Simulation summary

DD-r2SCANH with spin-orbit coupling run on Cs2TiSnW2O8(AsO4)2 (P1) finished: calculated E_g = 6.5 eV
DFT (r2SCAN) run on YScN2 (C2), +2% biaxial strain in the (010) plane finished: calculated E_g = 0.4 eV
DFT (r2SCAN) run on Mn2Fe3Ni3 (Pmm2) finished: V/N = 12 Å3/atom
DFT (r2SCAN) run on CuAgIn4 (I4/mcm) finished: V/N = 21 Å3/atom
r2SCAN with HSE06 band edges run on Ag3BiCd2O6 (C2/m), point defect Li_Cd, in equilibrium with the phases into which the crystal would decompose (remark: further charges may be stable) finished: formation energy at the VBM for charge state -1 = 1.61 eV
DFT (r2SCAN) run on RhIr6Pt (P4/mmm) finished: DOS at the Fermi level (SOC included) = 1.07 per eV per atom, E_coh with spin-orbit coupling = 6.06 eV atom⁻¹
r2SCAN+U run on Rb2CdNiF6 (Fm-3m) finished: Néel temperature = 2.9 K, mean-field transition temperature T_MF = 7.2 K, Weiss constant θ = -20 K, energy span of the magnon dispersion = 3.6 meV, spin-wave velocity along the fastest direction = 2.3 km s⁻¹, minimum spin-wave velocity = 0.52 km s⁻¹
DFT (r2SCAN) run on Mg3PN (R-3c) (remark: has imaginary modes; without LO-TO splitting) finished: highest optical phonon frequency at Γ = 562 cm^-1
hybrid DFT (HSE06) run on α-strontium aluminate finished: calculated smallest valence-to-conduction band separation at the same k-point = 6.04 eV [experiment: band gap 6.5 eV]
r2SCAN+rVV10 run on CdMnIn4Se8 (P-4) finished: principal component of the electric field gradient at the cadmium site = -0.68 ×10²¹ V/m², Cd-site field-gradient asymmetry parameter = 0.00, principal component of the electric field gradient at the manganese site = 0.127 ×10²¹ V/m², Mn-site field-gradient asymmetry parameter = 0.05, magnitude of C_Q(Mn) = 1.01 MHz, highest NQR transition frequency for Mn = 0.303 MHz
DFT (r2SCAN) run on Ba3(BO3)P (P6_3/mmc) finished: average frequency weighted by the Ba partial VDOS = 91 cm^-1, average frequency weighted by the B partial VDOS = 870 cm^-1, average frequency weighted by the P partial VDOS = 163 cm^-1, average frequency weighted by the O partial VDOS = 430 cm^-1
DFT (r2SCAN) run on KGeON (Pca2_1), at 600 K finished: frequency below which phonons contribute 50% of κ_L = 61 cm^-1, frequency below which phonons contribute 90% of κ_L = 353 cm^-1
DFT (r2SCAN) run on Sr2Rh2Ga3 (C2/m) finished: Bader partial charge averaged over Sr sites = 1.31 e, Bader partial charge averaged over Rh sites = -1.15 e, Bader partial charge averaged over Ga sites = -0.11 e
DFT (r2SCAN) run on MnFe5P (P4/mmm) (remark: doubtful: it relaxed to a cell whose proportions differ from the given one's by over 8%) finished: lowest optical phonon frequency at Γ (imaginary shown as negative) = 127.6 cm^-1
DFT (r2SCAN) run on Pt2CoGa (I4/mmm) finished: partial DOS of Pt 5d states at E_F per eV and Pt atom = 0.15, partial DOS of Co 3d states at E_F per eV and Co atom = 0.34, partial DOS of Ga 4s states at E_F per eV and Ga atom = 0.033, partial DOS of Ga 4p states at E_F per eV and Ga atom = 0.17
DFT (r2SCAN) run on Ba3B2Ti3O12 (P-62m), +1.6% biaxial strain in the (0001) plane, other dimensions held (remark: without LO-TO splitting) finished: highest optical phonon frequency at Γ = 1286 cm^-1